Simulation summary

r2SCAN meta-GGA gives full-Heusler Co2GeMn (P = 7.5 GPa) a mean atomic volume of 11.1 Å3/atom.
HSE06 hybrid DFT gives orthorhombic CdS2Se2Zn3 (space group Amm2) a mean atomic volume of 22.8 Å3/atom.
r2SCAN meta-GGA gives rhombohedral intermetallic CaAu2Al (space group R-3m) a mean atomic volume of 21.7 Å3/atom.
HSE06 hybrid DFT predicts that orthorhombic vanadium tin oxide VSnO4 (space group Cmmm) has a mean atomic volume of 10.8 Å3/atom.
r2SCAN meta-GGA gives orthorhombic intermetallic CoPt3 (space group Cmmm) a mean atomic volume of 14.6 Å3/atom. Measurements on CoPt3 (Pm-3m) find a volume of 14.06 Å³/atom (diffraction).
r2SCAN meta-GGA gives rock-salt indium monoantimonide (space group Fm-3m) (P = 1 GPa) a mean atomic volume of 27.7 Å3/atom. Measurements on InSb (F-43m) at ambient pressure find a volume of 33.98 Å³/atom (diffraction).
r2SCAN meta-GGA predicts that monoclinic Br4ORbV (space group C2) has a mean atomic volume of 29.8 Å3/atom.
r2SCAN meta-GGA gives tetragonal intermetallic TiMo7 (space group P4/mmm) a mean atomic volume of 15.6 Å3/atom.
PET-OMat-S+D3(BJ) (machine-learned potential) gives rhombohedral Ga2STe (space group R3m) a mean atomic volume of 25.7 Å3/atom.
r2SCAN meta-GGA gives monoclinic strontium barium oxide SrBaO4 (space group C2/m) a mean atomic volume of 15.3 Å3/atom.
HSE06 hybrid DFT gives monoclinic C3GePb3Sn (space group Cm) a mean atomic volume of 20.4 Å3/atom.
r2SCAN meta-GGA predicts that a random substitutional alloy of Rh1.5Al0.5O3 (space group R-3c) has a mean atomic volume of 10.1 Å3/atom.
r2SCAN meta-GGA gives Ce2PtSi2 (space group C2/m) a mean atomic volume of 22.6 Å3/atom.
SOGGA11 gives tetragonal intermetallic Mg3Sc4Ru (space group P4/mmm) a mean atomic volume of 23.2 Å3/atom.
rev-vdW-DF2 gives monoclinic Mo3SSe5 (space group Cm) (under biaxial strain of +0.75% in the (001) plane) a mean atomic volume of 20.3 Å3/atom.
r2SCAN meta-GGA gives orthorhombic BaGeO2S (space group Cmcm) a mean atomic volume of 20.2 Å3/atom.
r2SCAN+rVV10 predicts that orthorhombic Ba2Br2FTe (space group Ibam) has a mean atomic volume of 32.6 Å3/atom.
r2SCAN meta-GGA gives hexagonal intermetallic VPtGa (space group P-62m) (remark: doubtful) a mean atomic volume of 14.5 Å3/atom.
r2SCAN meta-GGA predicts that CaMgPuO6 (space group P-31c) has a mean atomic volume of 13.5 Å3/atom.
r2SCAN+U gives rhombohedral silver nickel iridium oxide AgNi2IrO6 (space group R3) a mean atomic volume of 10.8 Å3/atom.
r2SCAN+rVV10 gives tetragonal Cl2F4LiV (space group I4/mmm) a mean atomic volume of 16.9 Å3/atom.
r2SCAN+rVV10 gives triclinic C12H21NO4 (space group P1) a mean atomic volume of 8.3 Å3/atom.
optB86b-vdW predicts that orthorhombic intermetallic NbW3 (space group Immm) (P = 2 GPa) has a mean atomic volume of 16.2 Å3/atom.
r2SCAN+rVV10 gives monoclinic BiMo2O10 (space group P21/m) a mean atomic volume of 14.1 Å3/atom. When it is measured, the volume is 14.95 Å³/atom (diffraction).